| Compound | Space group | Theory | Result | observed |
|---|---|---|---|---|
| indium arsenide | P4₂/mnm, tetragonal | r2SCAN meta-GGA | mean atomic volume 30.1 Å3/atom | InAs (F-43m): volume = 27.79 Å³/atom (diffraction) |
| Ca₃PdCu₈ | R3m, rhombohedral | r2SCAN meta-GGA | Pd 4d orbital occupancy per atom 9.6; centroid of the occupied Pd 4d PDOS (EF = 0) -2.56 eV; Cu 3d orbital occupancy per atom 9.8; centroid of the occupied Cu 3d PDOS (EF = 0) -3.17 eV | - |